Ge2Sn4SiC [Amm2] by PET-MAD-S 1.6 (machine-learned potential) -> lowest q = 0 optical phonon frequency ν_opt (minus sign if imaginary) 45.04 cm⁻¹
Ba3Sr3As2PBr3 [Cm] by PBEsol+D3(BJ) (remark: doubtful) -> harmonic mean of the directional hole effective masses 0.663 m₀
Ba2Nb2O7 [Cmc21] by r2SCAN (remark: signs depend on the cell's orientation) -> piezoelectric tensor component e15 -5.48 C/m², piezoelectric tensor component e24 -0.68 C/m², piezoelectric tensor component e31 -0.23 C/m², piezoelectric tensor component e32 -1.39 C/m², piezoelectric tensor component e33 -3.89 C/m²
C16H22O14P4Pr2 [P-1, triclinic] by r2SCAN+rVV10 -> n-type DOS effective mass 2.9 m₀, effective density of states in the conduction band at 300 K 1.2e+20 per cm³, E_CB2 − E_CB1 0.30 eV, hole effective mass mp* 3.9 m₀, valence-band density-of-states effective mass 5.4 m₀, effective valence band density of states (300 K) 3.1e+20 per cm³
CrInF6 [R-3, rhombohedral], (11-20)-oriented surface by r2SCAN -> E_surf 0.99 J/m2
stannite CdCu2GeTe4, point defect Mg_Cu, at the chemical potential limit most favorable to the defect by r2SCAN+rVV10 with HSE06 band edges -> formation energy at the VBM for charge state +1 0.19 eV, formation energy at the VBM for charge state 0 0.85 eV
amorphous Fe0.61Ga0.17B0.22 by r2SCAN (remark: a learned potential made the glass) -> volumetric mass density 7.321 g/cc, mean coordination number ⟨r⟩ 11.76, bond length averaged over all bonds 2.478 Å, formation energy -0.003 eV atom⁻¹
cesium magnesium triiodide (CsMgI3) [P63/mmc, hexagonal] by r2SCAN+rVV10 -> distance to the convex hull 0.0 meV/atom, cohesive energy per atom 2.87 eV atom⁻¹, ρ_calc 4.46 g/cc, E_form (SOC) -1.462 eV atom⁻¹
Ta4Pd4AgAu3 [C2], on the lattice of V4Pd4AgAu3 by PBEsol -> calculated Eg 0.00 eV
an amorphous solid of 55.0% SiO2, 25.0% Na2O, 11.0% CaO, 8.0% MgO, 1.0% Al2O3 by moles by r2SCAN+rVV10 (remark: a learned potential made the glass; the cells have voids; this method failed its lab check; its conductivities tend to be low) -> κAF(100 K) 0.449 W/m·K, κAF(150 K) 0.590 W/m·K, κAF(200 K) 0.677 W/m·K, κAF(250 K) 0.735 W/m·K, κAF(400 K) 0.832 W/m·K, κAF(500 K) 0.866 W/m·K
InAsS4 [I-4, tetragonal] by r2SCAN+rVV10 -> mean Bader charge on indium atoms 1.34 e, mean Bader charge on arsenic atoms 1.18 e, mean Bader charge on sulfur atoms -0.63 e
AgSi2BO6 [C2/c], at 300 K by r2SCAN -> phonon frequency below which 50% of the heat is carried for a grain size of 100 nm 196 cm⁻¹, phonon frequency below which 90% of the heat is carried for a grain size of 100 nm 447 cm⁻¹
alpha-sodium monouranate by r2SCAN shifted to the HSE06 gap + spin-orbit coupling -> na(589 nm) 1.80, refractive index n along [010] at λ = 589 nm 1.93, index of refraction along c at a wavelength of 589 nm 2.03
tetragonal InGaAs2(001) [zincblende (100)] with a tetragonal Mg2NF(001) overlayer by r2SCAN+rVV10 -> shortest distance across the interface 1.99 Å
Ta3LaO9 [C2/m, monoclinic], point defect V_La, at the chemical potential limit most favorable to the defect by r2SCAN with HSE06 band edges -> formation energy at the VBM for charge state +1 4.12 eV, formation energy at the VBM for charge state 0 4.99 eV, formation energy at the VBM for charge state -2 6.26 eV, formation energy at the VBM for charge state -3 7.11 eV
LiPN2 [I-42d], (112) surface by r2SCAN -> E_surf 2.52 J/m2
Cu3Au-type Pt3V by r2SCAN -> cell volume per atom 14.8 Å3/atom; vs measured: volume 14.59 Å³/atom (diffraction)
PuTl2O2Cl4 [C2/m, monoclinic] by r2SCAN+rVV10 -> effective valence band density of states (300 K) 1.4e+20 per cm³, spacing between the uppermost valence band and the next one of like spin 0.00 eV, energy distance to the opposite-spin VBM 0.03 eV
PtSnS3Se [C2/m, monoclinic] by PBEsol -> lowest q = 0 optical phonon frequency ν_opt (minus sign if imaginary) 67.02 cm⁻¹
PuTl2CsCl6 [P21/c, monoclinic] by r2SCAN+U -> distance to the convex hull 28 meV/atom, ρ_calc 4.66 g/cc
BiLa6Sb2As3 [C2/m, monoclinic] by r2SCAN+rVV10 -> As 4s contribution to N(EF) in states per eV per As atom 0.00, As 4p contribution to N(EF) in states per eV per As atom 0.037
CaAlO(BO3) [Ccc2], La on Ca's site, in the growth that favours it most by r2SCAN with HSE06 band edges (remark: further charges may be stable) -> formation energy at the VBM for charge state +1 -3.78 eV
NaY(PO4)F [C2/m], Na vacancy by r2SCAN with HSE06 band edges (remark: further charges may be stable) -> ZPL energy for electron capture by the 0 charge state 5.90 eV, E_rel (e⁻ capture at q = 0) 1.46 eV, mean phonon energy Eph for capture of an electron by the 0 charge state 78 meV, HR factor S, lower limit (e⁻ capture, charge state 0) 18.7, classical energy barrier to non-radiative electron capture by the defect in charge state 0 3.39 eV, emission peak energy for radiative electron capture in charge state 0 4.45 eV
GaInCa2O5 [Cmc21, orthorhombic] by r2SCAN -> In-site Vzz 5.88 ×10²¹ V/m², quadrupole asymmetry parameter for indium 0.53, magnitude of the In quadrupole coupling constant 110 MHz, maximum indium nuclear quadrupole resonance (NQR) frequency 17.9 MHz, Ga-site Vzz -4.71 ×10²¹ V/m², quadrupole asymmetry parameter for gallium 0.75
Zn3CdS4 [P-43m, cubic] by G0W0@r2SCAN -> offset of the lowest direct bandgap above the fundamental bandgap in one-shot GW before excitonic corrections 0.00 eV
SrMg2Ni2 [I4/mmm] by r2SCAN -> imaginary part of the interband dielectric function at 0.5 eV 45, imaginary part of the interband dielectric function at 0.75 eV 21, imaginary part of the interband dielectric function at 1 eV 23, imaginary part of the interband dielectric function at 1.25 eV 28, imaginary part of the interband dielectric function at 1.5 eV 25, imaginary part of the interband dielectric function at 2 eV 20
CrInFCl2 [P4/mmm, tetragonal], ↑↑↓ by HSE06 (remark: doubtful) -> calculated Eg 1.33 eV
Pd4Au3 [Immm] by r2SCAN -> real part of the relative permittivity at 633 nm -9.4, dielectric loss factor ε″ at 633 nm wavelength 17
Ba2RhPt [R3m] by r2SCAN+rVV10 -> total spin mag. moment incl. SO coupling 0.63 μB per formula unit
SrYPd10 [Pmmm] by r2SCAN -> worst-axis resistivity scaling figure of merit ρ0 × λ 18.9 ×10⁻¹⁶ Ω m²
Y6C3Se2S [C2/m, monoclinic], +1.5% isotropic strain within the (001) plane by r2SCAN -> cell volume per atom 20.3 Å3/atom
CaPb2SnBr8 [P2/m] by r2SCAN+rVV10 -> heat of formation -1.27 eV atom⁻¹